Q: What does r2SCAN+rVV10 give for CaMn2Sb2 (space group P-3m1)?
A: The pressure coefficient dω/dp of the highest optical phonon is 4.3 cm-1/GPa, the γ_i of the highest-frequency mode is 0.99, the lowest mode Grüneisen constant from 50 cm-1 upwards is 0.99 and the modulus of volume elasticity is 48 GPa.
In the lab, it shows a bulk modulus of 42 GPa (single crystal, single-crystal XRD in a diamond anvil cell below 5.4 GPa).

Q: What does r2SCAN give for antiperovskite Sc3SnC?
A: The pressure coefficient dω/dp of the highest optical phonon is 8.0 cm-1/GPa, the γ_i of the highest-frequency mode is 1.71, the lowest mode Grüneisen constant from 50 cm-1 upwards is 1.01 and the modulus of volume elasticity is 107 GPa.

Q: What does r2SCAN give for Mn3Pd20P6 (space group Fm-3m)?
A: The pressure coefficient dω/dp of the highest optical phonon is 4.5 cm-1/GPa, the γ_i of the highest-frequency mode is 1.91, the lowest mode Grüneisen constant from 50 cm-1 upwards is 1.6 and the modulus of volume elasticity is 168 GPa.

Q: What does r2SCAN give for Li3NbO4 (space group I-43m)?
A: The pressure coefficient dω/dp of the highest optical phonon is 4.3 cm-1/GPa, the γ_i of the highest-frequency mode is 0.54, the lowest mode Grüneisen constant from 50 cm-1 upwards is 0.39 and the modulus of volume elasticity is 104 GPa.

Q: What does r2SCAN give for HfMnSi (space group Pnma)?
A: The pressure coefficient dω/dp of the highest optical phonon is 4.2 cm-1/GPa, the γ_i of the highest-frequency mode is 1.48, the lowest mode Grüneisen constant from 50 cm-1 upwards is 0.5 and the modulus of volume elasticity is 137 GPa.

Task: estimate the r2SCAN+rVV10 result for CsSmMnSe3 (space group Cmcm).
Answer: pressure coefficient dω/dp of the highest optical phonon 4.0 cm-1/GPa, γ_i of the highest-frequency mode 0.40, lowest mode Grüneisen constant from 50 cm-1 upwards 0.39 and modulus of volume elasticity 25 GPa

Q: What does r2SCAN give for Sc3RhC4 (space group Immm)?
A: The pressure coefficient dω/dp of the highest optical phonon is 3.7 cm-1/GPa, the γ_i of the highest-frequency mode is 0.62, the lowest mode Grüneisen constant from 50 cm-1 upwards is 0.61 and the modulus of volume elasticity is 187 GPa.

Task: estimate the r2SCAN result for rhombohedral YOF (space group R-3m).
Answer: pressure coefficient dω/dp of the highest optical phonon 2.8 cm-1/GPa, γ_i of the highest-frequency mode 0.83, lowest mode Grüneisen constant from 50 cm-1 upwards 0.83 and modulus of volume elasticity 146 GPa

Task: estimate the r2SCAN+rVV10 result for chalcopyrite MgSnAs2.
Answer: pressure coefficient dω/dp of the highest optical phonon 8.5 cm-1/GPa, γ_i of the highest-frequency mode 1.59, lowest mode Grüneisen constant from 50 cm-1 upwards -2.2 and modulus of volume elasticity 55 GPa

Q: What does r2SCAN give for TaVC2 (space group R-3m)?
A: The pressure coefficient dω/dp of the highest optical phonon is 2.3 cm-1/GPa, the γ_i of the highest-frequency mode is 0.94, the lowest mode Grüneisen constant from 50 cm-1 upwards is -0.18 and the modulus of volume elasticity is 288 GPa.

Q: What does r2SCAN give for L12 NbZn3?
A: The pressure coefficient dω/dp of the highest optical phonon is 3.4 cm-1/GPa, the γ_i of the highest-frequency mode is 1.88, the lowest mode Grüneisen constant from 50 cm-1 upwards is 1.4 and the modulus of volume elasticity is 136 GPa.